{"compound": "X2-lutetium orthosilicate", "space_group": "C2/c, #15", "experiment": "optical gap = 6.6 eV (8 K)", "method": "HSE06 hybrid DFT", "computed min. direct gap [eV]": 6.25, "computed Eg^SOC [eV]": 6.24, "computed lowest direct bandgap including spin-orbit interaction [eV]": 6.24}
{"compound": "Rb2Ca2SbBi", "space_group": "P4mm, #99", "system": "uniaxial strain ∥ [100]: +3%, transverse dimensions constant", "method": "r2SCAN+D4", "lowest optical phonon frequency at Γ (imaginary shown as negative) [cm^-1]": 40.35, "⟨ε∞⟩": 5.766, "mean long-wavelength refractive index": 2.401}